When ThSiS in I4/mmm is calculated with HSE06 with spin–orbit coupling, the undoped thermopower at 900 K with ∇T along a is 58 μV/K, the intrinsic c-axis thermopower at 600 K is -11 μV/K and the intrinsic c-axis thermopower at 900 K is -22 μV/K.
We ran r2SCAN+rVV10 on fcc Rh(111) on α-Ti3AlC2(0001) and found that its ideal work of separation is 5.90 J m-2, its shortest interatomic distance across the interface is 2.40 angstrom and its ΔΦ (film relative to the substrate) is 0.434 eV.
We ran r²SCAN on a Ru substitutional on Ir in SrLaIr2Ga2 in P-3m1, #164 (1 in every 8 substituted) and found that its unit-cell edge length a is 4.274 angstrom, its unit cell dimension c is 8.724 angstrom, its doped-site bond distance d_avg, averaged over the 3 nearest neighbours is 2.467 angstrom and its relative change in volume per atom is 0.016 %.
We ran PBEsol with spin–orbit coupling on Ca3PtAl3Ge2 in P-62m, #189 and found that its phonon cutoff energy is 42 meV.
When CaMgY4O8 in Amm2, #38 is calculated with r²SCAN, the effective mass of electrons is 0.88 m0.
When Tl(0001) on top of Ti5Si3(10−10) (Mn5Si3 structure) is calculated with r2SCAN+rVV10, the ideal work of separation is 1.42 J m-2, the effective work of adhesion min(W_sep, 2γ_metal) is 0.94 J m-2, the contact angle is 0 deg and the vertical distance across the interface is 2.31 angstrom.
We ran r²SCAN on Pb3Cd2Se2Te3 in R3m, #160 and found that its cell volume per atom is 29.9 Å^3/atom.
When a neutral N vacancy in WMo35N19 in Cm is calculated with r²SCAN, the change in net magnetic moment per vacancy is 0.00 Bohr magnetons.
We ran r²SCAN on the (100) nickel monotelluride surface in I4/m, #87 (thickness t = 13.6 Å) and found that its density of states within about 0.2 eV of the Fermi energy is 0.505 states/eV per atom.
When a random alloy of Sc5Ge2.25Si0.75 in P6_3/mcm, #193 is calculated with r²SCAN, the ΔE_mix is -0.2 meV per atom, the regular-solution interaction parameter is -0.002 eV per shared site, the ρ is 4.25 g/cc and the deviation from Vegard's law, (V − V_Vegard)/V_Vegard is 0.0 %.
We ran r2SCAN+SOC on TiTaSi in I4/mmm and found that its cell volume per atom is 16.5 Å^3/atom.
We ran GGA-PBEsol on MgSiPAs in I212121 (remark: doubtful) and found that its static dielectric constant κ is 12.0.
When Sn in place of Si at the interface of ScSi(010) on Si(001) (1.69×10¹⁴ per cm²) is calculated with HSE (remark: an idealized interface; the same calculation in r2SCAN failed its lab check), the ΔE vs. main interface site (Si site, Si interior) is 0.04 eV, the dopant energy on the Si lattice site in the third Si atomic layer from the interface, relative to the primary interface site is 0.03 eV, the energy on the substitutional site in the first atomic layer of Si relative to the main interface site is 0.00 eV and the dopant energy on the Si sublattice deep inside ScSi, relative to the primary interface site is 0.20 eV.
We ran r²SCAN on Ba2LaTaO6 in P2_1/c, #14 (+2.25% shear deformation between [001] and [010]) and found that its harmonic average of the effective mass of holes over crystal directions is 1.974 m0, its elastic strain energy is 0.800 meV per atom and its τ is 0.754 GPa.
We ran r2SCAN and r2SCAN+rVV10 on MgGa2TeSe3 in P1 (remark: signs depend on the cell's orientation) and found that its linear electrooptic coefficient r41 (electronic only) is -3.27 pm/V, its linear electrooptic coefficient r52 (electronic only) is -3.24 pm/V, its linear electrooptic coefficient r63 (electronic only) is -3.42 pm/V, its linear electrooptic coefficient r23 (electronic only) is -1.03 pm/V, its linear electrooptic coefficient r11 (electronic only) is -0.85 pm/V and its linear electrooptic coefficient r53 (electronic only) is -0.68 pm/V.
We ran r²SCAN on Y3AuGa3Ge2 in P-62m, #189 and found that its elastic stiffness constant C11 is 88.4 GPa, its elastic stiffness constant C12 is 87.2 GPa, its elastic stiffness constant C13 is 59.8 GPa, its elastic stiffness constant C33 is 163 GPa and its elastic stiffness constant C44 is 49.4 GPa.
We ran LDA on Zr4AuCu in I422, #97 (remark: doubtful: it includes the strain energy of another functional's geometry) and found that its ΔHf is -0.26 eV/atom.
We ran r²SCAN on Ca3Pd2Au4 in C2/m, #12 and found that its N_3d(EF) of Ca in states/(eV·Ca atom) is 0.29, its N_4d(EF) of Pd in states/(eV·Pd atom) is 0.23 and its N_5d(EF) of Au in states/(eV·Au atom) is 0.087.
When ZrSn2O6 in Pmn2_1, #31 (temperature: 300) is calculated with HSE, the c-axis κl at T = 300 K obtained by solving the BTE at the HSE06 level is 22.47 W/m-K.
When ScTi2NbN4 in P2/m, #10 is calculated with r²SCAN, the reflectance at 450 nm is 23 %, the reflectance at 550 nm is 73 %, the reflectance at 633 nm is 83 % and the reflectance at 650 nm is 84 %.
When Ag2CoCr2S6 in C2/m, #12 is calculated with r²SCAN, the electron occupation of the 4d subshell per silver atom is 9.8, the occupied Ag 4d band center relative to the Fermi level is -3.74 eV, the electron occupation of the 3d subshell per cobalt atom is 7.6, the occupied Co 3d band center relative to the Fermi level is -1.80 eV, the electron occupation of the 3d subshell per chromium atom is 4.7 and the occupied Cr 3d band center relative to the Fermi level is -2.52 eV.
When Sr3Ni6Si2P4 in Immm, #71 is calculated with r²SCAN, the unscreened Drude plasma frequency ħω_p is 3.62 eV, the lowest bare plasma energy over all polarisations is 2.74 eV, the ħω of the lowest plasmon is 16.12 eV, the plasmonic quality factor −ε1/ε2 at 633 nm is 0.43, the solar absorptance of an opaque sample is 43 % and the daylight transmission at 10 nm thickness is 46 %.
We ran r2SCAN+rVV10 on K2NaNpSe4 in P2/m, #10 and found that its energy separation to the next valence band of the same spin is 0.11 eV.
When VIr in Cmcm is calculated with vdW-DF-C09, the cell volume per atom is 13.6 Å^3/atom. When VIr (P4/mmm) is measured, the volume is 14.00 Å³/atom (diffraction).